Simulation summary

Compound	Symmetry	System	experiment	Theory	Computed E_gap [eV]
HgSSeZn	P2/m, No. 10	on the lattice of CdZnSSe	-	hybrid DFT (HSE06)	0.0
B6Ba6O18SrTh	R-3, No. 148	-	-	PBE0	6.8
Cs2LaO12Pu3	C2/m, No. 12	-	-	hybrid DFT (HSE06)	2.5
Al3La3O12Sc2	Ia-3d, No. 230	-	-	hybrid DFT (HSE06)	5.3
Cl6CsInPb	P312, No. 149	-	-	hybrid DFT (HSE06)	4.6
N5Ta3	Cmcm, No. 63	-	-	GW (G0W0 from r²SCAN)	2.2
P2Pd7Te	I4/mmm, No. 139	-	-	hybrid DFT (HSE06)	0.0
ILiMgTe	R3m, No. 160	-	-	DD-RSH-CAM	4.3
Cu2HgGeTe4	C2	-	-	DFT (PBEsol)	0.0
BeZn2Se2Te	P3m1	-	-	DFT-LDA	1.3
BaCu2GeSe4	P3121	-	band gap = 1.88 eV (powder)	DD-r²SCANH with spin-orbit coupling	1.6
B9C2N9	R3m, No. 160	-	-	hybrid DFT (HSE06)	5.1
CoFe3NiPd	Pm, No. 6	-	-	AM05	0.0
Pt7Rh4Ta	P-1, No. 2	-	-	DFT (r2SCAN)	0.0
Tl3YSe3	P21/m	-	-	r²SCAN+rVV10	1.0
AsCdCl2GeInSe	P3m1, No. 156	-	-	DFT (r2SCAN)	1.3
Be7C2N2	Fd-3m, No. 227	-	-	hybrid DFT (HSE06)	2.3
GaIn5Se6	Cm, No. 8	-	-	N12-SX	1.3
CuGaTe1.792S0.208	I-42d	random alloy	-	hybrid DFT (HSE06)	1.3
C2H6MgO6	P21/c	-	-	r²SCAN+rVV10	5.5
O2S6SiSn6	Imm2, No. 44	-	-	hybrid DFT (HSE06)	1.4
SeSr2Te	P4/mmm, No. 123	-	-	SCAN0	2.5
CoFeO6Sb	P-31c, No. 163	-	-	hybrid DFT (HSE06)	1.9
CuSe2Y	P2_1/c, No. 14	-	-	hybrid DFT (HSE06)	1.8